With PBEsol+DMFT, we obtain for V6CuAg3 (space group Amm2, no. 38) an electronic specific heat coefficient Cel/T of 29.91 mJ/(mol K²).
With PBEsol+DMFT, we obtain for L12 TiCo3 (space group Pm-3m, no. 221) (ε_biax = +3% in the (110) plane) an electronic specific heat coefficient Cel/T of 25.460 mJ/(mol K²).
Calculations on cubic CaNbO3 with PBEsol+DMFT yield an electronic specific heat coefficient Cel/T of 3.875 mJ/(mol K²).
With PBEsol+DMFT, we obtain for CaNi3ZnAl (space group P2/m, no. 10) (-1.5% axial strain in the [100] direction) an electronic specific heat coefficient Cel/T of 9.012 mJ/(mol K²).
Calculations on PtPd3 (space group Cmmm) with PBEsol+DMFT yield an electronic specific heat coefficient Cel/T of 15.268 mJ/(mol K²).
With PBEsol+DMFT, we obtain for L12 TaCo3 (ε_biax = -0.75% in the (001) plane) an electronic specific heat coefficient Cel/T of 11.236 mJ/(mol K²).
Calculations on NbPt2Al5 (space group I4/mmm, no. 139) with PBEsol+DMFT yield an electronic specific heat coefficient Cel/T of 9.872 mJ/(mol K²).
Calculations on ScMoO2 (space group R-3m) with PBEsol+DMFT yield an electronic specific heat coefficient Cel/T of 6.944 mJ/(mol K²).
With PBEsol+DMFT, we obtain for Co5Pd2 (space group C2/m, no. 12) an electronic specific heat coefficient Cel/T of 178.29 mJ/(mol K²).
With PBEsol+DMFT, we obtain for RhMoO5 (space group Amm2) (at 2 GPa) an electronic specific heat coefficient Cel/T of 5.929 mJ/(mol K²).
Calculations on MgScNi4 (space group F-43m, no. 216) with PBEsol+DMFT yield an electronic specific heat coefficient Cel/T of 13.194 mJ/(mol K²).
In experiments on MoAlB (Cmcm), the Sommerfeld coefficient is 1.941 mJ/(mol K²) (from the low-temperature heat capacity, on a polycrystal). With PBEsol+DMFT, we obtain for MoAlB MAB phase (space group Cmcm, no. 63) an electronic specific heat coefficient Cel/T of 1.950 mJ/(mol K²).
Calculations on VO2 (space group I4/m, no. 87) with PBEsol+DMFT yield an electronic specific heat coefficient Cel/T of 37.14 mJ/(mol K²).
Calculations on LaMnCoP2 (space group I-4m2, no. 119) with PBEsol+DMFT yield an electronic specific heat coefficient Cel/T of 8.840 mJ/(mol K²).
With PBEsol+DMFT, we obtain for a (010)-oriented Sc2FeC2 surface (space group C2/m, no. 12) (9.2 Å thick film) an electronic specific heat coefficient Cel/T of 28.325 mJ/(mol K²).
Calculations on MgRh2Al (space group Fm-3m, no. 225) with PBEsol+DMFT yield an electronic specific heat coefficient Cel/T of 2.904 mJ/(mol K²).